DFT results

- amorphous Ge39Te34S27: r2SCAN (remark: a learned potential made the glass) static dielectric constant ε0 15.590
- tetragonal InGaSb2 (001) [zincblende (100)] with a cubic BaO (100) overlayer: r²SCAN+rVV10 W_sep 0.79 J m-2, shortest nearest-neighbor distance across the interface 1.89 angstrom, interfacial dipole -3.04 eV
- ordered Cd0.5Zn0.5Se [Pmc2_1]: WC calculated Eg 0.66 eV; vs observed: Cd0.5Zn0.5Se (alloy, F-43m): band gap = 2.1 eV (experimental value quoted from Adachi's 2009 compilation)
- BiPbK [Imm2], (011) facet: RPBE E_surf 0.16 J m-2